First-principles data

PBE+D3(BJ) gives HfCl4 [P2/c] a cell volume per atom of 27.3 A^3/atom. In experiments on HfCl4 (P2/c), the volume is 27.35 Å³/atom (diffraction).
r2SCAN+U+rVV10 predicts that WMoCl6 [P-31c, trigonal] has a cell volume per atom of 24.1 A^3/atom.
PBEsol gives rhombohedral Al4C3 [R-3m] (-0.8% biaxial strain in the (0001) plane) a cell volume per atom of 11.3 A^3/atom. In the lab, unstrained Al4C3 (R-3m) shows a volume of 11.42 Å³/atom (diffraction).
HSE06 predicts that ScOF [Imma] has a cell volume per atom of 14.0 A^3/atom. As measured, ScOF (P21/c) has a volume of 11.46 Å³/atom (diffraction).
r2SCAN predicts that WTaCuAl5 [P4/mmm, tetragonal] has a cell volume per atom of 14.9 A^3/atom.
PBEsol predicts that CaGaGeH [P3m1, trigonal] has a cell volume per atom of 17.0 A^3/atom. Experiment gives it a volume of 17.90 Å³/atom (diffraction).
PET-MAD-S 1.6 (machine-learned potential) gives AlAs a cell volume per atom of 22.9 A^3/atom. In experiments on it, the volume is 22.67 Å³/atom (diffraction).
LAK gives Na2Li2SrP2 [R-3m, rhombohedral] a cell volume per atom of 20.7 A^3/atom.
PBE predicts that cubic Mg2Sn has a cell volume per atom of 26.3 A^3/atom. As measured, it has a volume of 25.73 Å³/atom (diffraction).
RPBE gives body-centered tetragonal In a cell volume per atom of 28.8 A^3/atom. As measured, In (I4/mmm) has a volume of 26.14 Å³/atom (diffraction).
PBE gives L12 LuPt3 a cell volume per atom of 17.0 A^3/atom. When it is measured, the volume is 16.33 Å³/atom (diffraction).
r2SCAN gives half-Heusler HfPtGe [F-43m] a cell volume per atom of 19.3 A^3/atom.
r2SCAN predicts that V3Sn [Pm-3n, cubic] has a cell volume per atom of 15.9 A^3/atom. In experiments on it, the volume is 15.44 Å³/atom (diffraction).
r2SCAN gives CaFeN [P42/mmc, tetragonal] a cell volume per atom of 15.6 A^3/atom.
LDA gives Pt2In3Ga [P-4m2, tetragonal] a cell volume per atom of 20.1 A^3/atom.
SevenNet-0 (machine-learned potential) gives MoZrTiN3 [I4mm, tetragonal] a cell volume per atom of 10.7 A^3/atom.
LDA gives B32 LiAl a cell volume per atom of 15.3 A^3/atom.
r2SCAN gives PbW2O7 [Fmm2, orthorhombic] a cell volume per atom of 13.0 A^3/atom.
r2SCAN+rVV10 gives WSeBr4 [I4] a cell volume per atom of 31.3 A^3/atom.
vdW-DF3-opt2 predicts that CsTaNbTe4 [Pmm2, orthorhombic] has a cell volume per atom of 33.0 A^3/atom.
r2SCAN+rVV10 predicts that HgUO4 [Cmmm, orthorhombic] has a cell volume per atom of 15.1 A^3/atom.
PBEsol gives SrCa2NBi [P4/mmm] a cell volume per atom of 24.5 A^3/atom.
r2SCAN gives Na2MnCl6 [R-3, rhombohedral] a cell volume per atom of 23.6 A^3/atom.
PBEsol gives Ca2SO [P4/mmm] a cell volume per atom of 18.4 A^3/atom.